Simulation summary

Formula  Space group  Case  Functional  Remark  Highest optical phonon frequency at Γ [cm-1]  lab value
In2Al3P3Sb2  R3m, #160  on the lattice of Ga2Al3P3Sb2  GGA-PBEsol  without LO-TO splitting  452  -
Nb2V3Fe  R-3m, #166  -3% biaxial strain in the (0001) plane  HSE06  without LO-TO splitting  441  -
MoAs2  C2/m, #12  +4.5% uniaxial strain along [001]  MACE-MPA-0 (machine-learned potential)  without LO-TO splitting  247  -
Mg3Mn2HgS6  P3m1  -  MACE-MPA-0 (machine-learned potential)  not the ground state; without LO-TO splitting  342  -
Pb3HgSeTe3  Amm2, #38  -  PET-MAD-S 1.6 (machine-learned potential)  without LO-TO splitting  139  -
Rb2Ag2ThO4  C2/m, #12  -  r²SCAN  without LO-TO splitting  624  -
TaW3S4Se4  Imm2, #44  -  rVV10  without LO-TO splitting  380  -
karrooite (MgTi2O5)  Cmcm, #63  -  r²SCAN  without LO-TO splitting  751  highest zone-centre phonon 784 cm⁻¹ (at room temperature, by Raman spectroscopy, on a powder)
Sr2V(BO3)2  R-3m, #166  -  r2SCAN+U  has imaginary modes; without LO-TO splitting  1250  -
NbNi6Si  P4/mmm, #123  -  PET-OMat-S (machine-learned potential)  without LO-TO splitting  295  -
FeIn(AsO4)2  I-4m2  -  r2SCAN+U  without LO-TO splitting  918  -
HoRe2  P6_3/mmc, #194  -  r²SCAN  without LO-TO splitting  222  -
Hf2MoTiN2  Amm2, #38  -  PET-MAD-S 1.6 (machine-learned potential)  without LO-TO splitting  625  -
Ta2O5  Cmmm, #65  +3% shear strain between [001] and [100]  PBEsol+D3(BJ)-ATM  without LO-TO splitting  861  -
CrB-type NbB  Cmcm  +1.6% biaxial strain in the (001) plane  optB88-vdW  without LO-TO splitting  599  -
Cs4TaNb3N8  P-4, #81  -  SevenNet-l3i5 (machine-learned potential)  without LO-TO splitting  1039  -
InAl2N3  P3m1, #156  +1.5% biaxial strain in the (10-10) plane  GGA-PBEsol  without LO-TO splitting  795  -
Ba2Y(CO3)2F3  Pbcn, #60  -  r²SCAN  without LO-TO splitting  1587  -
Ag2CdGeS4  I-4, #82  +2.25% biaxial strain in the (001) plane  MACE-MPA-0 (machine-learned potential)  without LO-TO splitting  329  -
Cd2SSe  P6_3mc, #186  -  r²SCAN  without LO-TO splitting  288  -
LiY2AuO2Te2  P-4m2, #115  +2.4% uniaxial strain along [100]  PET-OMat-S (machine-learned potential)  without LO-TO splitting  456  -
MgRu2O6  P321  -  r²SCAN  without LO-TO splitting  722  -
Sr3Ag2Mg2P4  P-3m1, #164  -  HSE06  without LO-TO splitting  345  -
Sr2RhCdN  P4/mmm  -  WC  without LO-TO splitting  765  -